Calculated properties

r²SCAN + SOC run on Cs₂KAuO₂ in #136 finished: magnitude of the valence-band spin splitting = 0.00 meV, linear spin-splitting coefficient for holes = 0.00 eV Å, conduction-band spin splitting Δc = 0.00 meV, k-linear conduction-band spin-splitting coefficient = 0.00 eV Å
r²SCAN run on BaAl₂SiSe₆ in #1 finished: V/N = 26.9 Å3/atom
r²SCAN+rVV10 run on WC-type MoP(101̄0)/tetragonal BaAu₂O₄(101) finished: d_min (film–substrate) = 1.53 Å, dipole potential step across the interface = 1.60 eV
r²SCAN run on TaW in #11 finished: average volume of tantalum atoms by Bader partitioning = 15.4 Å3, average volume of tungsten atoms by Bader partitioning = 18.2 Å3
r²SCAN+rVV10 run on monoclinic LaNbO₄ finished: lattice parameter a = 7.324 Å, unit-cell edge length b = 11.474 Å, c-axis length = 5.193 Å, lattice angle β = 130.76 ° [observed: a = 5.558, b = 11.529, c = 5.201 Å (monoclinic fergusonite, 300 K, I2/a setting, powder XRD, on the paper's own axes)]
HSE06 run on K₂NaAs in #63 finished: V/N = 34.3 Å3/atom
r²SCAN+rVV10 run on Tl₃Y₂ScS₆ in #12 finished: occupied S 3p band center relative to the valence band maximum = -2.71 eV
r²SCAN+rVV10 run on C6H14N4S2 in P-1 finished: E_hull = 154 meV atom⁻¹, cohesive energy = 4.14 eV/atom, calculated density = 1.32 g cm⁻³